crystal	space group	case	experimental value	functional	remark	result
Ca3Ni8Ga	R3m, rhombohedral	-	-	r2SCAN	-	magnetization 0.084 T; electron spin polarisation at εF -17 %
Cu2CdSiSe4	Pmn21	N on Se's site, site 2a at 0 0.29 0.16	-	DD-RSH-CAM	further charges may be stable	acceptor level (0/-1) above Ev 1.01 eV; acceptor level (0/-1) below Ec 1.12 eV
C12H11Cl2N3Zn	P-1, triclinic	-	-	r2SCAN+rVV10	-	electron effective mass mn* (density of states) 4.6 mₑ; effective density of states for electrons at T = 300 K 2.5e+20 per cm³; gap to the next-higher conduction band 0.11 eV; mh 4.9 mₑ; hole DOS effective mass 6.8 mₑ; Nv at 300 K 4.4e+20 per cm³
Ca4GeS5	I4, tetragonal	-	-	r2SCAN with spin–orbit coupling	-	hole-band spin splitting 0.00 meV; conduction-band spin splitting 0.00 meV
Sr5N2Se2	C2/m, monoclinic	-	-	r2SCAN+rVV10	-	formation energy per atom -1.40 eV/atom
Ag4V2O7	Pbca, orthorhombic	-	-	B3LYP	it relaxed far from the starting structure	formation energy per atom -1.56 eV/atom
AlSiP	R3m, rhombohedral	-	-	r2SCAN	signs depend on the cell's orientation	lattice-mediated part of the Pockels coefficient r33 -0.87 pm/V; lattice-mediated part of the Pockels coefficient r13 0.11 pm/V; lattice-mediated part of the Pockels coefficient r51 0.12 pm/V; lattice-mediated part of the Pockels coefficient r22 -0.10 pm/V
CaCo(CO3)2	R-3	-	-	r2SCAN+U	-	average second-order on-site IFC of Ca atoms 128 N/m; average second-order on-site IFC of Co atoms 168 N/m; average second-order on-site IFC of C atoms 894 N/m; average second-order on-site IFC of O atoms 398 N/m
TiCo7	P-6m2, hexagonal	-	-	r2SCAN	-	density 8.59 g/cm³; formation energy with respect to competing phases 108 meV/atom; atomization energy per atom 4.69 eV/atom; Fermi-level density of states 0.89 per eV per atom
Ca2Lu2O5	P4/mmm	-	-	PBEsol	without LO-TO splitting	highest optical phonon frequency at Γ 744 cm^-1
La4Ir7Ge6	Im-3m, cubic	-	-	r2SCAN	-	electric field gradient Vzz at La 19.3 ×10²¹ V/m²; asymmetry parameter η of the La EFG tensor 0.00; La NQCC (absolute value) 96.0 MHz; highest NQR transition frequency for La 20.6 MHz; electric field gradient Vzz at Ge 3.74 ×10²¹ V/m²; asymmetry parameter η of the Ge EFG tensor 0.00
amorphous As45Se38S17	-	-	-	r2SCAN+rVV10	a learned potential made the glass; this method failed its lab check; its conductivities tend to be low	thermal conductivity at 300 K from Allen-Feldman theory 0.154 W m⁻¹ K⁻¹; thermal diffusivity α at 300 K 0.111 mm²/s
Ba2MnTe3	Pnma, orthorhombic	-	volume = 36.36 Å³/atom (diffraction)	r2SCAN	-	volume per atom 37.2 Å³ per atom
La2Pd4InGe3	P-4m2, tetragonal	-	-	r2SCAN	-	ρλ product along the least favorable axis 24.1 ×10⁻¹⁶ Ω m²
Ag2CO3	P31c	-	-	r2SCAN shifted to the HSE06 gap	-	long-wavelength refractive index 1.98; electronic part of the relative permittivity (εel) 3.91; 589 nm refractive index 2.05; birefringence in the long-wavelength limit 0.157; double refraction for 589 nm light 0.179; photon energy at which the direct absorption coefficient reaches 1 μm⁻¹ 2.84 eV
Na2Ni3O7	P-1, triclinic	temperature: 600, bands: hse06, carriers: holes, doping: 19	-	AMSET without the carriers' screening of phonons (r2SCAN's bands fitted to HSE06's, with spin-orbit coupling)	-	intrinsic hole–polar-phonon scattering rate at 600 K 169.9 per ps; AMSET thermopower at 600 K for 10¹⁹ cm⁻³ hole doping 692 μV K⁻¹
SnPbGe2	Pmc2_1, orthorhombic	(001) biaxial strain, ε∥ = +1.6%, ε⊥ = 0	-	PET-OMAD-S (machine-learned potential)	without LO-TO splitting	highest optical phonon frequency at Γ 204 cm^-1
Mg3Te2Se	Cc, monoclinic	absolute temperature 300 K	-	r2SCAN+rVV10	-	phonon frequency at which cumulative κ_lat reaches 50% of the total 34 cm^-1; phonon frequency at which cumulative κ_lat reaches 90% of the total 79 cm^-1
alpha-FeSO4	-	-	density = 3.65 g/cm³ (α, CrVO4 type, powder, X-ray density)	r2SCAN+U	-	distance to the convex hull 45 meV/atom; density 3.53 g/cm³
Hf2CN	P4/nmm, tetragonal	-	-	revTPSS	doubtful: it includes the strain energy of another functional's geometry	total energy with respect to the Pmm2-ordered phase 11.99 meV/atom
In4N2S2Se	C2/m, monoclinic	-	-	HSE06	-	volume per atom 20.1 Å³ per atom
Pd(111) deposited on SrBi2O4(100)	-	-	-	r2SCAN+rVV10	this method failed a lab check: work of separation	ideal work of separation (W_sep) 1.04 J m⁻²
ZnBeS2	Cm, monoclinic	absolute temperature 600 K	-	r2SCAN	-	wavenumber below which modes carry 50% of the heat in a polycrystal with 100 nm grains 79 cm^-1; wavenumber below which modes carry 90% of the heat in a polycrystal with 100 nm grains 206 cm^-1
Sr3PaV2O9	P1, triclinic	-	-	HSE06	-	calculated direct gap Eg^dir 1.87 eV; calculated band gap in the presence of spin-orbit coupling 1.83 eV
TiS2	R-3m, rhombohedral	-	-	r2SCAN+rVV10	-	stiffness matrix element C11 149 GPa; stiffness matrix element C12 31.3 GPa; stiffness matrix element C13 9.7 GPa; stiffness matrix element C33 39.1 GPa; stiffness matrix element C44 3.8 GPa; stiffness matrix element C14 -0.9 GPa
TaNbN2	P-3m1	-	-	LDA	-	DOS near EF (about ±0.4 eV) 0.295 states/eV per atom
KCO	I4/mmm, tetragonal	-	-	WC	-	calculated band gap 2.27 eV
La2ZrRh4As3	P-4m2, tetragonal	-	-	r2SCAN	-	wavelength of the dip in R(λ) 520 nm; dip reflectance 44 %
Rh2PdCu9	P4/mmm, tetragonal	nickel-on-copper substitution (Ni_{Cu}) (site 3 of 4), 1/36 substitution	-	HSE06	-	DOS near EF (about ±0.4 eV) 0.434 states/eV per atom
Ba2Au6GeSb	C2/m, monoclinic	-	-	r2SCAN	-	Fermi-level density of states g(EF) in the presence of SOC 0.36 per eV per atom
SmInS3	Pnma	-	-	HSE06	4f levels left out	calculated band gap 1.66 eV
Sb(0001) deposited on YSb(100)	-	-	-	r2SCAN+rVV10	-	ideal work of separation (W_sep) 0.490 J m⁻²; shortest interfacial contact distance 3.25 Å; Φ(Sb) − Φ(YSb) 0.167 eV